First-principles data

1. ScRhAu2 (P4/mmm): DFT-r2SCAN theoretical band gap 0.00 eV
2. Ni2P3V4, slab cut parallel to the (010) plane, ~10 Å thick ({10-10} of the parent hexagonal lattice), outermost V replaced by Nb: DFT-PBEsol theoretical band gap 0.00 eV
3. In11N12Y (Cm, no. 8), start: r²SCAN: GW (G₀W₀@r²SCAN) theoretical band gap 0.86 eV
4. CHfMo (P31m, no. 157): DFT-HSE06 theoretical band gap 0.00 eV
5. Cr2AlC (R3m): DFT-r2SCAN theoretical band gap 0.00 eV [lab value: Cr2AlC (P63/mmc): band gap 0 eV (a metal, no gap)]
6. Mg3Cd3Se2Te4 (P3m1), +1% biaxial strain in the (0001) plane: GW (G₀W₀@r²SCAN) theoretical band gap 2.08 eV
7. C8H6Br4 (P2_1/c, no. 14): DFT-HSE06 theoretical band gap 4.10 eV
8. Al8NiPt3 (Pm-3m, no. 221): PBEsol+DMFT theoretical band gap 0.00 eV
9. BaLaO6Sn2 (Fm-3m, no. 225), at the lattice parameters of BaLaAl2O6: DFT-HSE06 theoretical band gap 0.00 eV
10. FeRh5Sc4 (P4/mmm, no. 123): DFT-r2SCAN theoretical band gap 0.00 eV
11. SnGeTe2 (Cm): DFT-HSE06 theoretical band gap 0.49 eV
12. Al3Ga3As2Sb4 (C222): DFT-r2SCAN theoretical band gap 0.00 eV
13. GeSb2Sr2 (P2_1/c, no. 14): DFT-HSE06 theoretical band gap 0.68 eV
14. HfSnO4 (Cmmm): DFT-HSE06 theoretical band gap 4.12 eV
15. CCr2Sc2Si2 (C2/m, no. 12): DFT-HSE06 theoretical band gap 0.00 eV
16. O8Se3Zn2 (C2/c, no. 15): DFT-HSE06 theoretical band gap 5.32 eV